Simulation summary

Calculations on C14H10O4N2 (P-1) with r2SCAN+rVV10 yield a hole effective mass along [110] of 6.2 m_e.
With r2SCAN, we obtain for BiGa2La5 (I4/mcm) a volume of 31.8 Å³ per atom.
With HSE06, we obtain for LiAuGa2S4 (I-4) a calculated lowest direct bandgap of 2.56 eV, a bandgap calculated with spin–orbit coupling (SOC) of 2.44 eV and a calculated minimum vertical band gap in the presence of SOC of 2.47 eV.
With r2SCAN, we obtain for Nb4NiS8 (P6_3/mmc) a net spin moment of 0.13 Bohr magnetons per atom.
Calculations on a film of hexagonal MgTe(10-10) on cubic Si(100), lattice match 2 with r2SCAN+rVV10 with HSE06 band edges yield a valence band offset ΔEv (positive if lower in Si) of -1.01 eV and a conduction band offset ΔEc (positive if lower in Si) of 0.983 eV.
With r2SCAN, we obtain for AgGeSn2Ta2TiZn (Cm) a formation enthalpy of -0.16 eV atom⁻¹.
Calculations on an Al-for-Sn substitution in MgSnN2 (magnesium tin nitride) (I-42d) with r2SCAN with HSE06 band edges (remark: further charges may be stable) yield a no. of unpaired electrons for defect charge 0 of 1 and a no. of unpaired electrons for defect charge -1 of 0.00.
Calculations on C13H12O2 (P-1) with r2SCAN+rVV10 shifted to the HSE06 gap yield a refractive index in the long-wavelength limit of 1.93, an electronic contribution to the dielectric constant of 3.73, a real refractive index (589 nm) of 2.11, a birefringence in the long-wavelength limit of 0.770, an optical anisotropy Δn (589 nm) of 1.120 and an E_onset (direct absorption, α = 1/μm) of 2.71 eV.
Calculations on AuCo2Ta2 (P4/mbm) with r2SCAN yield an intensity reflection coefficient at 450 nm of 52 %, an intensity reflection coefficient at 550 nm of 53 %, an intensity reflection coefficient at 633 nm of 50 % and an intensity reflection coefficient at 650 nm of 50 %.
Calculations on Ga2I6Sn (R3) with PBEsol+D3(BJ) yield a calculated Eg^dir of 1.989 eV.
With rev-vdW-DF2, we obtain for hP12-tungsten diboride an incompressibility of 326 GPa. In experiments on it, the bulk modulus is 349 GPa (powder, ultrasonic).
Calculations on the (001) surface of Ni2O(PO4) (I41/amd) (ending in half a plane of Ni over 2 O) with r2SCAN yield an isotropic part of the surface stress tensor (positive for tension) of 0.3 N/m.
With r2SCAN+rVV10, we obtain for La4PTe3 (Cmmm) a CIELAB lightness L* of 51, a CIELAB a* of -8, a CIELAB b* of -8 and a C*ab of 11.
Calculations on CeRbSe4 (P4/nbm) with r2SCAN+rVV10 yield a magnetization of 0.066 T.
With r2SCAN, we obtain for AuLa4Sn8 (Pmm2) a DOS at EF of 0.34 per eV per atom.
With PBEsol+DMFT, we obtain for HfTiSe2Te2 (P3m1) (on the lattice of HfZrSe2Te2) a largest paramagnetic-state d-shell local moment at long times of 0.112 μB, a largest instantaneous d-shell magnetic moment of 1.476 μB and a m*/m_band of 1.139.
Calculations on NbRh3Y2 (R-3m) with r2SCAN yield a modulus of rigidity (G) of 58.8 GPa, a Young's modulus of 156 GPa, a ν of 0.32, a ρ of 8.59 g cm⁻³, a modulus of hydrostatic compression of 146 GPa and an A^U of 0.88.
With a learned potential, we obtain for amorphous Ga0.12Si0.13Sb0.07Se0.68 a mass density of 4.081 g cm⁻³ and a number density (ρN) of 33.104 atoms/nm³.
With r2SCAN, we obtain for Al3CaMg (I-4m2) an intensity reflection coefficient at 450 nm of 65 %, an intensity reflection coefficient at 550 nm of 59 %, an intensity reflection coefficient at 633 nm of 60 % and an intensity reflection coefficient at 650 nm of 59 %.
With r2SCAN, we obtain for NpO6Pb2Tl2 (C2/m) a calculated lowest direct bandgap of 2.02 eV and a bandgap calculated with spin–orbit coupling (SOC) of 1.67 eV.
With r2SCAN, we obtain for BeLaNPd (P4/nmm) a principal EFG component Vzz at the La site of -5.60 ×10²¹ V/m², a η of the EFG at La of 0.00, a size of the La NMR quadrupolar coupling CQ of 27.9 MHz, a highest La NQR frequency of 5.98 MHz, a principal EFG component Vzz at the Be site of -0.86 ×10²¹ V/m² and a η of the EFG at Be of 0.00.
Calculations on PtGe3SSe3 (Cm) with PBEsol yield a modulus of rigidity (Hill average) of 17.67 GPa, an E_VRH of 44.57 GPa, a Poisson's ratio νH in the Hill approximation of 0.261, an isotropic aggregate VP of 2.921 km/s, a transverse elastic wave velocity in the polycrystal of 1.660 km/s and a Debye temperature (elastic) of 195.8 K.
With PET-MAD-S 1.6 (machine-learned potential), we obtain for Hf4GaSn (Pbcm) (2 + 2 superlattice) a modulus of rigidity (Hill average) of 58.04 GPa, an E_VRH of 147.3 GPa, a Poisson's ratio νH in the Hill approximation of 0.269, an isotropic aggregate VP of 3.923 km/s, a transverse elastic wave velocity in the polycrystal of 2.205 km/s and a Debye temperature (elastic) of 265.1 K.
Calculations on Cs2GeW3O12 (C2) with r2SCAN yield a me* (21° from c*) of 2.6 m_e and a b-axis electron effective mass of 3.0 m_e.